Formula & Space group & System & Method & Remark & Result & experiment \\
\hline
RbLa2FeTe5 & I4/mcm & - & DFT-PBE & - & site magnetic moment (max.) 3.24 μB; net magnetization 0.00 T; spin polarization ratio at the Fermi energy (absolute value) 0.0 %; energy change from FM to the most stable non-FM ordering -69 meV per magnetic atom & - \\
Pb3TeI3Cl & P-3m1 & carriers: electrons & PBEsol, with the gap widened to HSE06's & - & ε∞ (scissor-corrected to the HSE06 gap) 7.5; static dielectric constant ε0 with a scissor correction to the HSE06 gap 53.5 & - \\
B2 RuHf & Pm-3m & - & DFT-PBEsol & without LO-TO splitting & highest phonon wavenumber at q = 0 (without LO–TO splitting) 172 1/cm & - \\
BaPt5Si3 & Cmcm & non-spin-polarized & DFT-r2SCAN & - & density 12.39 g/cm³; E_coh per atom 5.82 eV/atom; N(EF) 0.35 per eV per atom & - \\
chalcopyrite CuInSe2 & I-42d & - & PET-OMAD-S (machine-learned potential) & - & elastic modulus C44 29.91 GPa; ν_VRH 0.350; longitudinal wave speed cL in a polycrystal 3.871 km/s; transverse sound velocity vt of the polycrystalline aggregate 1.857 km/s; θD^el 215.3 K & Poisson's ratio 0.35 (polycrystal, 295 K, from pulse-echo speeds of sound), longitudinal speed of sound 3.77 km/s (diamond-like, literature experiment), transverse speed of sound 1.982 km/s (polycrystal, 295 K, ultrasonic pulse-echo), Debye temperature 221.9 K (chalcopyrite) \\
Mg2ZrC2 & P-3m1 & - & DFT-r2SCAN & - & density 4.12 g/cm³; energy relative to competing phases 261 meV/atom; E_coh per atom 5.01 eV/atom & - \\
Ni2Po2Br & R-3m & - & r2SCAN, from the Fermi surface & - & average plasma frequency ωp 3.25 eV & - \\
La3HoO4Te2 & Amm2 & temperature: 300 & Boltzmann equation in r2SCAN & - & isotropic average of the lattice thermal conductivity tensor at 300 K (Boltzmann transport, r2SCAN meta-GGA) 3.77 W m⁻¹ K⁻¹; κ_lat along the lowest-conductivity axis (T = 300 K, BTE, r²SCAN) 1.86 W m⁻¹ K⁻¹; κL anisotropy (max/min) at 300 K from the r²SCAN phonon BTE 2.56; r2SCAN BTE mode-averaged phonon linewidth normalized by frequency at 300 K 1.9 %; fractional contribution of intermode tunnelling to κph at T = 300 K from the phonon Boltzmann equation in r2SCAN 6 % & - \\
Sr2FeF6 & Cmce & - & DFT-PBE & - & calculated energy band gap 0.78 eV & - \\
InAlP2 & P3m1 & on the lattice of GaAlP2 & DFT-PBEsol & doubtful & lowest zone-centre optic mode frequency (negative when imaginary) 43.79 1/cm & - \\
AlB2-type TiB2 & P6/mmm & -1.5% biaxial strain in the (0001) plane & RPBE & - & ρ0λ along c 26.59 10⁻¹⁶ Ω m²; E(ε) − E(0) 8.307 meV/atom; mean in-plane stress (negative in compression) -10.32 GPa & - \\
YBiCu2S4 & P3m1 & - & Slack's formula on PBEsol's elastic constants & - & κ_lat at 300 K from Slack's equation 3.1 W m⁻¹ K⁻¹ & - \\
ordered K1.5Na0.5S & P42/mcm & - & r2SCAN+rVV10 & - & total magnetic moment per atom 0.00 μB per atom & - \\
MoV2 & Fd-3m & - & DFT-PBEsol & - & mean density of states in a window of roughly ±0.2 eV centred on EF 0.620 states/eV per atom; Hill-averaged shear modulus GH 81.02 GPa; modulus of elasticity (Hill average) 217.5 GPa; elastic modulus C11 343.7 GPa; elastic modulus C12 172.4 GPa; elastic modulus C44 78.07 GPa & - \\
ZnCo4O5 & I-4 & - & DFT-r2SCAN & - & total magnetic moment per atom 0.00 μB per atom & - \\
ordered Sr0.5Ca0.5F2 & Pnma & - & DFT-r2SCAN & - & formation enthalpy -4.19 eV/atom & - \\
CaC & C2/m & - & DFT-PBEsol & - & electron-phonon-coupling-weighted log-average phonon energy 23.7 meV; defect-free London length λL 69 nm; clean-limit coherence length 3429 nm; λ⟨ω²⟩ 594 meV²; depairing current density Jd of the defect-free crystal 1 MA/cm² & - \\
(HF)(NF3) & P21 & - & BSE on r2SCAN & - & N K-edge XLD 11.109 Mb; energy of the first N K-edge peak below the conduction band minimum (BSE) 9.1 eV & - \\
ordered Ba0.5Sr0.5O & Fd-3m & - & a calculation of effective masses (r2SCAN on HSE06's structure, without spin-orbit coupling) & - & depth of the highest opposite-spin valence state below the valence band maximum 0.00 eV & - \\
MnCrTiO4 & P41 & - & r2SCAN+U & - & density 4.65 g/cm³ & - \\
WRuP & Pnma & - & DFT-r2SCAN & - & formation enthalpy -0.36 eV/atom & - \\
Na5AgSb2 & R-3m & - & r2SCAN+rVV10 & - & bulk modulus B0 24 GPa & - \\
NaLiBe2F6 & P42/nnm & - & r2SCAN+rVV10 & - & formation enthalpy -3.31 eV/atom & - \\
β-SiC & - & - & GW (G₀W₀@PBE) & - & calculated smallest valence-to-conduction band gap at the same k-point 5.622 eV & smallest direct gap 6.0 eV (cubic, 300 K) \\
ordered W0.5Mo0.5O3 & Pm & Ta_{W} defect, 1 out of 4 & LDA+U & - & total magnetization of the cell 1 μB; largest local magnetic moment (spin contribution) 0.550 μB & - \\
BaAlSiH & P3m1 & - & PBEsol on HSE06 bands+SOC & - & electron mobility parallel to c at 300 K 45.48 cm²/(V s); μp at 300 K (isotropic average) 105.3 cm²/(V s); hole mobility in the ab plane at 300 K 123.3 cm²/(V s); mobility of holes in the c direction at 300 K 69.19 cm²/(V s) & - \\
NaV2O4 & C2/m & - & r2SCAN+U & the magnetic order is undecided & site magnetic moment (max.) 1.42 μB; net magnetization 0.42 T; energy change from FM to the most stable non-FM ordering 0.0 meV per magnetic atom & - \\
zinc-blende CdS & - & (001) plane strained biaxially by -1.2% & GLLB-SC & - & calculated energy band gap 2.33 eV & unstrained CdS (zincblende, F-43m): band gap 2.53 eV (0 K, direct) \\
Ta3HfC4 & P4/mmm & - & PET-OMAD-S (machine-learned potential) & - & formation enthalpy -0.79 eV/atom & - \\
BaS3 & P-421m & - & DFT-r2SCAN & - & density 3.85 g/cm³; energy relative to competing phases -28 meV/atom; E_coh per atom 4.01 eV/atom & density 3.94 g/cm³ \\
Ta3O7F & Pmmn & - & r2SCAN+rVV10 & without LO-TO splitting & highest phonon wavenumber at q = 0 (without LO–TO splitting) 903 1/cm & - \\
AlSeCl & P21/m & gap: HSE06 & the Bethe-Salpeter equation (on r2SCAN's bands, from HSE06's gap) & - & excitation energy of the lowest bright exciton (using the HSE06 band gap) 4.17 eV & - \\